{"compound": "scheelite-type BaWO4", "space_group": "I41/a", "system": "+1% biaxial strain in the (100) plane", "method": "HSE06+BSE", "binding energy of the lowest direct exciton [eV]": 2.087, "energy of the lowest bright exciton [eV]": 4.635, "refractive index at 589 nm with excitons": 1.913, "experimental value": "unstrained BaWO4 (I41/a): refractive index = 1.84"}
{"compound": "KTlCl4 (potassium thallium chloride)", "space_group": "I41/a", "method": "HSE06+BSE", "binding energy of the lowest direct exciton [eV]": 1.389, "energy of the lowest bright exciton [eV]": 2.352}
{"compound": "Rb3TeO3F3", "space_group": "R3", "method": "HSE06+BSE", "binding energy of the lowest direct exciton [eV]": 2.763, "energy of the lowest bright exciton [eV]": 2.866}
{"compound": "lutetium orthotantalate", "space_group": "I41/a", "system": "external pressure of 20 GPa", "method": "HSE06+BSE", "remark": "doubtful", "binding energy of the lowest direct exciton [eV]": 0.615, "energy of the lowest bright exciton [eV]": 5.609, "refractive index at 589 nm with excitons": 2.239}
{"compound": "Ag3GeF7", "space_group": "R3m", "system": "using the Ag3TiF7 cell parameters", "method": "HSE06+BSE", "binding energy of the lowest direct exciton [eV]": 0.942}
{"compound": "Sr2LaTaO6 (strontium lanthanum tantalum oxide)", "space_group": "C2/m", "system": "biaxial ε∥ = -3%, (001) plane", "method": "HSE06+BSE", "remark": "doubtful", "binding energy of the lowest direct exciton [eV]": 0.592, "refractive index at 589 nm with excitons": 2.146}
{"compound": "sodium trichloride", "space_group": "R-3m", "method": "G0W0+BSE", "binding energy of the lowest direct exciton [eV]": 2.895, "energy of the lowest bright exciton [eV]": 4.567}
{"compound": "calcium tetraborate", "space_group": "Cmcm", "system": "biaxial ε∥ = +1.2%, (001) plane", "method": "HSE06+BSE", "binding energy of the lowest direct exciton [eV]": 1.034, "refractive index at 589 nm with excitons": 1.779}
{"compound": "SrNbSbO6", "space_group": "Cm", "method": "HSE06+BSE", "binding energy of the lowest direct exciton [eV]": 1.080, "energy of the lowest bright exciton [eV]": 3.664, "refractive index at 589 nm with excitons": 2.047}
{"compound": "Y2CN2O2", "space_group": "P-3m1", "system": "+4.5% shear, axes [11-20] and [1-100]", "method": "HSE06+BSE", "binding energy of the lowest direct exciton [eV]": 0.680, "refractive index at 589 nm with excitons": 2.044}
{"compound": "Ba2CaF6 (barium calcium fluoride)", "space_group": "I4/mmm", "method": "HSE06+BSE", "binding energy of the lowest direct exciton [eV]": 1.144, "energy of the lowest bright exciton [eV]": 7.190, "refractive index at 589 nm with excitons": 1.585}
{"compound": "Na2MnF6 (sodium manganese fluoride)", "space_group": "P-31m", "system": "(11-20)-layered antiferromagnetic order", "method": "G0W0+BSE", "binding energy of the lowest direct exciton [eV]": 5.226, "energy of the lowest bright exciton [eV]": 5.191}